First-principles data

Q: What does r2SCAN+U give for RaCu(AsO4)F [P212121]?
A: The V/N is 14.4 Å³ per atom.

Task: estimate the r2SCAN meta-GGA result for WRh4 [I4/m].
Answer: lowest Γ-point phonon frequency excluding acoustic modes (imaginary reported as negative) 130.6 cm-1

Q: What does r2SCAN+rVV10 with HSE06 band edges give for silicon incorporated on the aluminum sublattice (Si(Al)) in InAlAs2 [R3m] (in the growth environment that most promotes this defect)?
A: The defect formation energy at mid-gap is 0.56 eV.

Q: What does r2SCAN meta-GGA give for LaAuZnGa2 [I-4m2] (with the lattice vectors of LaCuZnGa2)?
A: The average DOS within approximately ±0.2 eV of the Fermi level is 0.325 states/eV per atom, the directionally averaged bare plasma frequency is 5.707 eV, the basal-plane Drude plasma energy ħω_p is 5.460 eV, the ħω_p,c is 6.173 eV, the (ρλ)_avg over directions is 13.40 10⁻¹⁶ Ω m² and the resistivity–mean free path product in the basal plane is 14.87 10⁻¹⁶ Ω m².

Task: estimate the r2SCAN meta-GGA result for Rh6Zn5Ge [Cmmm].
Answer: modulus of rigidity (G) 88.9 GPa, modulus of elasticity in tension 232 GPa, Poisson's coefficient ν 0.31, D_calc 10.6 g/cm³, bulk modulus −V(∂P/∂V) 201 GPa and universal elastic anisotropy (A_U) 0.30

Q: What does r2SCAN+rVV10 give for the (10-2) facet of HfTeO5 [C2/c]?
A: The γ_surf is 1.27 J/m^2.

Q: What does r2SCAN meta-GGA give for a neutral missing oxygen atom (v(O)) in ζ-Nb2O5 (at the O-rich extreme)?
A: The defect formation enthalpy ΔH_f is 5.30 eV.

Q: What does r2SCAN+U give for CaMnTeO6 [P312]?
A: The percentage lattice strain Δa/a at 1% volume dilatation is 0.17 and the axial strain ε_c (%) at a volume strain of 1% is 0.65.

Q: What does HSE06+SOC give for BaP2 [P21/c]?
A: The intrinsic Seebeck coefficient along the direction of highest electrical conductivity at 600 K is -471 μV/K, the intrinsic Seebeck coefficient along the direction of highest electrical conductivity at 900 K is -283 μV/K, the intrinsic S at T = 600 K along the principal axis with the second-largest σ is -446 μV/K, the intrinsic S at T = 900 K along the principal axis with the second-largest σ is -346 μV/K, the Seebeck coefficient S of the undoped material at 600 K along the principal axis of lowest conductivity is -133 μV/K and the Seebeck coefficient S of the undoped material at 900 K along the principal axis of lowest conductivity is -137 μV/K.

Task: estimate the r2SCAN meta-GGA result for CuPt2Se4 [Fd-3m].
Answer: Fermi-level DOS projected onto Cu 3d orbitals (per eV per Cu atom) 0.13, Fermi-level DOS projected onto Pt 5d orbitals (per eV per Pt atom) 0.74 and Fermi-level DOS projected onto Se 4p orbitals (per eV per Se atom) 0.47

Q: What does r2SCAN+U give for Sr2MnAlO5 [Ima2]?
A: The one-dimensional rms displacement of Sr atoms at 0 K is 0.039 angstrom, the one-dimensional rms displacement of Mn atoms at 0 K is 0.040 angstrom, the one-dimensional rms displacement of Al atoms at 0 K is 0.043 angstrom and the one-dimensional rms displacement of O atoms at 0 K is 0.058 angstrom.

Q: What does r2SCAN meta-GGA give for Ba2AuGa4Ge3 [P-4m2]?
A: The density of states at the Fermi level with spin-orbit coupling is 0.34 per eV per atom.

Task: estimate the r2SCAN+U result for MnHfO3 [Pba2].
Answer: magnetization M 0.00 Bohr magnetons per atom

Task: estimate the r2SCAN with HSE06 band edges result for Al on Si's site in Sr3Ga3SbSi2O14 [P321].
Answer: ZPL (e⁻ capture at q = 0) 4.04 eV, reorganisation energy λ for electron capture by a centre of charge 0 1.35 eV, mean phonon energy ħω for electron capture at q = 0 53 meV, lower bound on the Huang–Rhys factor S for electron capture in charge state 0 25.5, classical activation energy for non-radiative electron capture by a centre of charge 0 1.34 eV and PL peak position for radiative electron capture by the 0 charge state 2.69 eV

Q: What does r2SCAN+SOC give for A15 Ta3Au [Pm-3n] ((001) biaxial strain, ε = +1%)?
A: The V/N is 17.9 Å³ per atom.
In the lab, unstrained Ta3Au (Pm-3n) shows a volume of 17.78 Å³/atom (diffraction).

Task: estimate the r2SCAN+rVV10 result for the fcc Al(100)/tetragonal Bi2O2Se(103) interface, fit 2.
Answer: shortest distance across the interface 1.80 angstrom and interfacial dipole energy 0.442 eV